Simulation summary

Crystal; Symmetry; Case; Method; Remark; Result; observed
ordered Cd0.5Hg0.5Te; No. 160; -; GGA-PBEsol; -; "lowest zone-center optical phonon frequency (negative if imaginary) 23.35 1/cm; mode-averaged Grüneisen parameter at T = 300 K 0.598; isobaric heat capacity at 300 K 48.98 J/(mol K); standard entropy at 298.15 K 100.06 J/(mol K)"; -
orthorhombic Li3CrF6; -; -; harmonic phonons (r2SCAN+U, with PBEsol+U's Born charges); -; "ratio of upper to lower edge of the lowest phonon band gap (r2SCAN+U, 1 if no gap) 1; E_ZPE (r²SCAN+U) 60.8 meV per atom; vibrational entropy at 298 K (r2SCAN+U) 194 J/(mol K); phonon heat capacity at 298 K in the harmonic approximation (r2SCAN+U) 200 J/(mol K)"; -
TlCu2Se2; No. 139; -; GGA-PBEsol; -; "lowest zone-center optical phonon frequency (negative if imaginary) 40.25 1/cm; mean linear expansion coefficient α at 300 K 27.11 ppm/°C; mode-averaged Grüneisen parameter at T = 300 K 1.857; isobaric heat capacity at 300 K 128.10 J/(mol K); standard entropy at 298.15 K 227.50 J/(mol K)"; standard entropy = 216.2 J/(mol K) (298 K, EMF of cells with a Cu+ solid electrolyte)
MoGeSi; No. 129; element: Ge; a learned potential, harmonic, on a structure that the potential relaxed and DFT didn't; -; "edge ratio ν_high/ν_low of the lowest-lying vibrational band gap predicted by an ML potential (1 for a gapless spectrum) 1; MLIP zero-point energy E_ZPE 48.5 meV per atom; MLIP vibrational entropy S_vib at 298 K 69.6 J/(mol K); centroid of the Ge partial VDOS from a machine-learned force field (MLFF) 181 1/cm; rms displacement of Ge along one axis at 298 K from a machine-learned potential 0.063 angstrom"; -
rock-salt niobium(IV) carbide (NbC); -; at 7.5 GPa; PET-OMAD-S (machine-learned potential); -; "mean linear expansion coefficient α at 300 K 8.450 ppm/°C; mode-averaged Grüneisen parameter at T = 300 K 2.703; isobaric heat capacity at 300 K 37.78 J/(mol K); standard entropy at 298.15 K 38.88 J/(mol K)"; NbC (Fm-3m) at ambient pressure: linear thermal expansion coefficient = 6.65 10⁻⁶/K (293 to 1373 K), heat capacity = 36.8 J/(mol K) (298 K), standard entropy = 35.4 J/(mol K) (298 K)
ilmenite-type NiMnO3; R-3; -; harmonic phonons (r2SCAN+U, with PBEsol+U's Born charges); -; "ratio of upper to lower edge of the lowest phonon band gap (r2SCAN+U, 1 if no gap) 1.1; E_ZPE (r²SCAN+U) 76.7 meV per atom; vibrational entropy at 298 K (r2SCAN+U) 73.0 J/(mol K); phonon heat capacity at 298 K in the harmonic approximation (r2SCAN+U) 89.0 J/(mol K)"; -
KAgTe; No. 129; -; r2SCAN+rVV10, quasi-harmonic to first order, at constant pressure, with the electrons' part, if any; -; r2SCAN isobaric heat capacity at 300 K 77.1 J/(mol K); -
B19 AuCd; -; -; GGA-PBEsol; -; "mean linear expansion coefficient α at 300 K 21.24 ppm/°C; mode-averaged Grüneisen parameter at T = 300 K 3.305; isobaric heat capacity at 300 K 52.54 J/(mol K); standard entropy at 298.15 K 97.92 J/(mol K)"; "AuCd (phase not stated): standard entropy = 23.9 cal/(mol K) (298.15 K); AuCd (phase not stated): linear thermal expansion coefficient = 18.9 10⁻⁶/K (293 K)"
δ′-LiAl3; -; -; GGA-PBE; -; "lowest zone-center optical phonon frequency (negative if imaginary) 208.2 1/cm; mean linear expansion coefficient α at 300 K 19.44 ppm/°C; mode-averaged Grüneisen parameter at T = 300 K 1.632; isobaric heat capacity at 300 K 92.72 J/(mol K); standard entropy at 298.15 K 100.08 J/(mol K)"; -
titanium(II) oxide (TiO); No. 194; -; GGA-PBEsol; -; "lowest zone-center optical phonon frequency (negative if imaginary) 248.1 1/cm; mean linear expansion coefficient α at 300 K 9.896 ppm/°C; α⊥c(300 K) 14.77 ppm/°C; linear expansion coefficient α∥c at 300 K 0.149 ppm/°C; mode-averaged Grüneisen parameter at T = 300 K 2.110; isobaric heat capacity at 300 K 40.12 J/(mol K)"; "TiO (halite type, Fm-3m): linear thermal expansion coefficient = 9.19 10⁻⁶/K; TiO (phase not stated): linear thermal expansion coefficient = 9 10⁻⁶/K, linear thermal expansion coefficient = 7.6 10⁻⁶/K; TiO (α): heat capacity = 9.55 cal/(mol K) (298 K)"
germanium (Ge); -; at 6 GPa; PET-OMAD-S (machine-learned potential); -; "mean linear expansion coefficient α at 300 K 2.826 ppm/°C; mode-averaged Grüneisen parameter at T = 300 K 0.433; isobaric heat capacity at 300 K 22.85 J/(mol K); standard entropy at 298.15 K 31.83 J/(mol K)"; "Ge (Fd-3m) at ambient pressure: Grüneisen parameter = 0.8 (298 K); Ge (cubic, Fd-3m) at ambient pressure: standard entropy = 31 J/(mol K); Ge (diamond cubic, Fd-3m) at ambient pressure: linear thermal expansion coefficient = 5.75 10⁻⁶/K (298 K); Ge (diamond, Fd-3m) at ambient pressure: heat capacity = 23.4 J/(mol K) (298 K)"
fcc technetium (Tc); -; -; GGA-PBEsol; -; "mean linear expansion coefficient α at 300 K 8.061 ppm/°C; mode-averaged Grüneisen parameter at T = 300 K 2.712; isobaric heat capacity at 300 K 25.08 J/(mol K); standard entropy at 298.15 K 34.84 J/(mol K)"; "Tc (hcp, P63/mmc): linear thermal expansion coefficient = 7 10⁻⁶/K (293 K); Tc (hexagonal, P63/mmc): heat capacity = 24.27 J/(mol K)"
elemental silicon (Si); -; at 2 GPa; PET-OMAD-S (machine-learned potential); -; "mean linear expansion coefficient α at 300 K 1.419 ppm/°C; mode-averaged Grüneisen parameter at T = 300 K 0.244; isobaric heat capacity at 300 K 19.91 J/(mol K); standard entropy at 298.15 K 20.10 J/(mol K)"; "Si (Fd-3m) at ambient pressure: Grüneisen parameter = 0.44 (single crystal, 300 K), standard entropy = 18.7 J/(mol K) (298.2 K, heat capacity integration); Si (cubic, Fd-3m) at ambient pressure: heat capacity = 19.7 J/(mol K) (300 K); Si (diamond, Fd-3m) at ambient pressure: linear thermal expansion coefficient = 2.59 10⁻⁶/K (300 K)"
Ac4Rh3; No. 220; -; PBEsol, quasi-harmonic to first order, at constant pressure, with the electrons' part, if any; -; molar heat capacity Cp at 300 K using the PBEsol functional 178.5 J/(mol K); -
CuV2S4; No. 227; double counting: fixed, kelvin: 600; PBEsol+DMFT at 600 K with a fixed double counting; -; "percentage of magnetic-ion-derived states at the poorer edge of the DMFT gap Eg, reported as 0 if Eg is zero or set by a wide band 0.0 %; electronic heat capacity coefficient by DMFT 30.8 mJ/(mol K²)"; -
zinc cobaltite (ZnCo2O4); No. 227; -; PBEsol, harmonic; -; "edge ratio ν_high/ν_low of the lowest-frequency vibrational band gap calculated with PBEsol (1 if no gap opens) 1; harmonic ZPVE at the GGA-PBEsol level 78.9 meV per atom; vibrational entropy at 298 K (PBEsol) 100.8 J/(mol K); constant-volume heat capacity at 298 K (PBEsol, harmonic approximation) 122.5 J/(mol K)"; -
TiTaH4; No. 141; element: H; PET-MAD, harmonic, on a structure that the potential relaxed and DFT didn't; -; "edge ratio ν_high/ν_low of the lowest-lying vibrational band gap predicted by an ML potential (1 for a gapless spectrum) 4.48; MLIP zero-point energy E_ZPE 165.2 meV per atom; MLIP vibrational entropy S_vib at 298 K 75.0 J/(mol K); centroid of the H partial VDOS from a machine-learned force field (MLFF) 1253 1/cm; MLIP-predicted mean force constant ⟨k⟩ of H atoms 94 N/m"; -
Li5Pd4Zn2Ga7; C2/m; -; a learned potential, quasi-harmonic to first order, at constant pressure, on a structure that the potential relaxed and DFT didn't; -; heat capacity at constant pressure at 300 K by a learned potential 425 J/(mol K); -
trititanium aluminide (Ti3Al); No. 194; at 1.5 GPa; GGA-PBEsol; doubtful: the result may have an error that comes from the set-up or the analysis; "mean linear expansion coefficient α at 300 K 7.411 ppm/°C; α⊥c(300 K) 7.318 ppm/°C; linear expansion coefficient α∥c at 300 K 7.598 ppm/°C; mode-averaged Grüneisen parameter at T = 300 K 1.214; isobaric heat capacity at 300 K 90.12 J/(mol K); standard entropy at 298.15 K 98.12 J/(mol K)"; "Ti3Al (D0_19, P63/mmc) at ambient pressure: linear thermal expansion coefficient = 12 10⁻⁶/K; Ti3Al (P63/mmc) at ambient pressure: linear thermal expansion coefficient = 12 10⁻⁶/K (296 to 1273 K)"
Rh; Fm-3m; -; DFT-LDA; -; "mean linear expansion coefficient α at 300 K 7.264 ppm/°C; mode-averaged Grüneisen parameter at T = 300 K 2.295; isobaric heat capacity at 300 K 24.57 J/(mol K); standard entropy at 298.15 K 30.35 J/(mol K)"; linear thermal expansion coefficient = 8.3 10⁻⁶/K (fcc, 293 to 373 K), Grüneisen parameter = 2.32 (298 K, thermal expansion), heat capacity = 25.4 J/(mol K) (293 to 373 K), standard entropy = 31.5 J/(mol K) (298 K)
RbBe2F5; No. 146; -; PET-MAD, harmonic (on a structure that the potential relaxed and DFT didn't); -; "edge ratio ν_high/ν_low of the lowest-lying vibrational band gap predicted by an ML potential (1 for a gapless spectrum) 1.08; MLIP zero-point energy E_ZPE 71.6 meV per atom; MLIP vibrational entropy S_vib at 298 K 185.6 J/(mol K); harmonic phonon heat capacity at 298 K calculated with a machine-learned potential 146.4 J/(mol K)"; -
chalcopyrite lithium indium ditelluride (LiInTe2); -; -; GGA-PBEsol; -; "lowest zone-center optical phonon frequency (negative if imaginary) 38.30 1/cm; mean linear expansion coefficient α at 300 K 7.705 ppm/°C; mode-averaged Grüneisen parameter at T = 300 K 0.498; isobaric heat capacity at 300 K 94.04 J/(mol K); standard entropy at 298.15 K 165.64 J/(mol K)"; -
NiSi2P3; No. 9; -; PBEsol, quasi-harmonic to first order, at constant pressure, with the electrons' part, if any; -; molar heat capacity Cp at 300 K using the PBEsol functional 125.4 J/(mol K); -
indium monobromide (InBr); No. 63; -; GGA-PBEsol; -; "lowest zone-center optical phonon frequency (negative if imaginary) 24.10 1/cm; mean linear expansion coefficient α at 300 K 41.84 ppm/°C; mode-averaged Grüneisen parameter at T = 300 K 2.067; isobaric heat capacity at 300 K 53.28 J/(mol K); standard entropy at 298.15 K 112.28 J/(mol K)"; heat capacity = 51 J/(mol K) (298 K), standard entropy = 113 J/(mol K) (298.15 K)